Calculated properties

beryllium zinc phosphide BeZn2P2 in No. 137
functional: DFT-r2SCAN
V/N: 16.7 A^3/atom

PrOI in P4/nmm, electrons
functional: r²SCAN+SOC
Seebeck coefficient (1e+18 cm⁻³ doping, 600 K): -730 μV K⁻¹
Seebeck coefficient (1e+19 cm⁻³ doping, 600 K): -532 μV K⁻¹
Seebeck coefficient (1e+20 cm⁻³ doping, 600 K): -335 μV K⁻¹
Seebeck coefficient (1e+21 cm⁻³ doping, 600 K): -150 μV K⁻¹

Ca1 Ge2 Mg1 O6 in No. 15
functional: DFT-r2SCAN
energy separation between the two highest valence bands: 0.27 eV

Al4 C4 Si1 in No. 62
functional: diffusion Monte Carlo on cohesion (with LDA's fixed nodes, against r²SCAN)
cohesive energy correction ΔE_coh from diffusion quantum Monte Carlo: -0.01 eV/atom

Ga1 O6 Sb1 Sn1 in No. 163
functional: DFT-r2SCAN
electron occupation of the 4s subshell per gallium atom: 0.5
gallium 4s band centre (filled states only, valence band top at zero): -5.77 eV
electron occupation of the 4p subshell per gallium atom: 0.7
gallium 4p band centre (filled states only, valence band top at zero): -3.54 eV
electron occupation of the 5s subshell per tin atom: 0.7
tin 5s band centre (filled states only, valence band top at zero): -6.72 eV

TiVO3 in R3c
functional: r²SCAN+U and HSE06
high-frequency dielectric constant: 9.47
ε_ion: 21.7
optical index n: 3.08
n_max − n_min: 0.063
below-gap reflectance: 0.259
electronic polarizability: 9.17 Å³ per formula unit

Pt1 S1 Se5 Sn2 in No. 156, under an applied pressure of 4 GPa
functional: rVV10
minimum optical phonon frequency ω_min at the Γ point (imaginary modes negative): 32.18 cm-1

barium gallium oxide Ba2Ga6O11 in No. 58, carbon atom occupying an oxygen lattice site (CO), site multiplicity 8, Wyckoff letter h, frac. coords 0.14 0.95 0.16
functional: r²SCAN with HSE06 band edges
remark: further charges may be stable
trap level Et − Ev (1-/2-): 4.04 eV
trap depth Ec − Et (1-/2-): 0.50 eV

ordered Hf0.25Ti0.75N in No. 221, Si in dilute solid solution
functional: DFT-r2SCAN
remark: it replaces Hf; with a chemical potential of -2.08 eV for the replaced atom
dissolution energy from the elemental solute: 1.61 eV

interfacial Ge occupying an Ga-or-In site in the TiN(001)/In0.5Ga0.5As(001) contact, impurity sheet density 1.44×10¹⁴ cm⁻²
functional: DFT-HSE06
remark: an idealized interface; the same calculation in r2SCAN failed its lab check on Si and Ge
interfacial segregation energy relative to bulk In0.5Ga0.5As: -0.46 eV

alpha-ZrW2O8, chlorine atom occupying an oxygen lattice site (ClO), position 4a, x/a = 0.48, y/b = 0.48, z/c = 0.48
functional: r²SCAN with HSE06 band edges
remark: further charges may be stable
ZPL for capture of a valence-band hole (initial charge state 0): 3.88 eV
structural relaxation energy after a defect of charge 0 captures a hole: 0.81 eV
mean phonon energy ħω for hole capture at q = 0: 99 meV
lower limit on the Huang–Rhys factor for hole capture by a center of charge 0: 8.2
classical hole capture barrier from the configuration coordinate diagram (initial charge 0): 2.92 eV
luminescence band maximum for radiative capture of a hole by the defect with charge 0: 3.08 eV

cesium platinum selenide Cs2Pt3Se4 in No. 69, electrons in the conduction band
functional: r²SCAN+SOC
Seebeck coefficient (1e+18 cm⁻³ doping, 600 K): -718 μV K⁻¹
Seebeck coefficient (1e+19 cm⁻³ doping, 600 K): -520 μV K⁻¹
Seebeck coefficient (1e+20 cm⁻³ doping, 600 K): -322 μV K⁻¹
Seebeck coefficient (1e+21 cm⁻³ doping, 600 K): -129 μV K⁻¹

Ti-Ir-Al compound Ti2Ir3Al2 in No. 166
functional: DFT-r2SCAN
modulus of the aluminum nuclear quadrupole coupling e²Qq/h: 7.67 MHz
maximum aluminum nuclear quadrupole resonance (NQR) frequency: 2.30 MHz

C14H34N4O4 in No. 2
functional: DFT-HSE06
computed bandgap energy: 7.12 eV

As1 Bi1 La6 P4 in No. 12
functional: DFT-r2SCAN
near-Fermi-level density of states (DOS, window half-width ≈ 0.4 eV): 0.123 states/eV per atom

MgMnV(PO4)2F2 in P-1
functional: r²SCAN+U
rms vibrational amplitude of V in the a direction at 298 K: 0.082 Å
rms displacement of V along the b axis at 298 K: 0.062 Å
square root of the c-axis mean-square displacement (MSD) of V at 298 K: 0.065 Å
rms vibrational amplitude of P in the a direction at 298 K: 0.065 Å
rms displacement of P along the b axis at 298 K: 0.065 Å
square root of the c-axis mean-square displacement (MSD) of P at 298 K: 0.069 Å

chalcopyrite CuAlTe2
functional: HSEsol
computed bandgap energy: 2.24 eV
experiment: band gap = 2.06 eV (approximate)

B4 Bi1 P3 in No. 38
functional: DFT-r2SCAN
Hill-averaged shear modulus GH: 123.6 GPa
VRH-averaged elastic modulus E: 285.8 GPa
polycrystalline Poisson's ratio ν (Hill average): 0.156
longitudinal sound speed in the polycrystalline material: 7.598 km s⁻¹
transverse sound velocity vt of the polycrystalline aggregate: 4.850 km s⁻¹
Debye characteristic temperature from elastic data: 664.3 K

hexagonal Sr(0001) on a rhombohedral Bi2Te3(0001) substrate
functional: r²SCAN+rVV10
d_min (film–substrate): 3.33 Å

ordered Sn2.5Si0.5C in No. 160
functional: DFT-PBEsol
minimum optical phonon frequency ω_min at the Γ point (imaginary modes negative): 17.17 cm-1

Ni-Au compound NiAu2 in No. 139
functional: PET-OMat-S (machine-learned potential)
Hill-averaged shear modulus GH: 31.04 GPa
VRH-averaged elastic modulus E: 87.09 GPa
stiffness matrix element C11: 174.9 GPa
stiffness matrix element C12: 132.7 GPa
stiffness matrix element C13: 141.9 GPa
stiffness matrix element C33: 164.1 GPa

rubidium copper mercury chloride Rb3CuHg2Cl9 in No. 164
functional: r²SCAN+rVV10
ΔHf: -1.43 eV/atom

Ba3In2O6 in I4/mmm
functional: derived from AMSET without the carriers' screening of phonons (r²SCAN's bands fitted to HSE06's, with spin-orbit coupling), and from the phonons' Boltzmann equation (r²SCAN)
ZT_max (p-type, T = 600 K, κph scaled from 300 K): 0.165

Br1 C1 Li1 O2 in No. 59
functional: r²SCAN+rVV10
EFG Vzz (Li): -0.087 ×10²¹ V/m²
quadrupole asymmetry parameter for lithium: 0.66
modulus of the lithium nuclear quadrupole coupling e²Qq/h: 0.085 MHz
maximum lithium nuclear quadrupole resonance (NQR) frequency: 0.045 MHz
EFG Vzz (C): -3.67 ×10²¹ V/m²
quadrupole asymmetry parameter for carbon: 0.11

Ag1 As1 Ca1 O4 in No. 82
functional: DFT-PBEsol
remark: without LO-TO splitting
highest-frequency Γ mode without LO–TO splitting: 787 cm-1

SrAlInGe2O8 in P3
functional: RS-DDH
computed bandgap energy: 5.91 eV

RbAuCl4 in C2/c
functional: rev-vdW-DF2
ΔHf: -1.08 eV/atom
experiment: formation enthalpy = -614 kJ/mol (isoperibol solution calorimetry)

ordered Hg0.25Mg0.75S0.5Te0.5 in No. 160
functional: DFT-r2SCAN
minimum optical phonon frequency ω_min at the Γ point (imaginary modes negative): 21.67 cm-1

LaRh2Cu2B in Cmm2
functional: DFT-r2SCAN
lightness in the CIE L*a*b* color space: 78
a*: -2
b*: 4
CIELAB chroma C*: 4

bismuth titanium sulfide BiTi4S8 in No. 216
functional: DFT-r2SCAN
shortest Ti–S distance: 2.40 Å
shortest Bi–S distance: 2.61 Å

β-Mo2N(100) on a cubic ZnS(110) substrate
functional: r²SCAN+rVV10
remark: this method failed a lab check: work of separation
work of separation: 1.35 J/m^2

Ag1 As1 Se2 in No. 166, based on the r2SCAN crystal structure
functional: r²SCANh
computed direct band gap: 1.30 eV
experiment: Ag1 As1 Se2 (rocksalt (B1), Fm-3m): band gap = 0.9 eV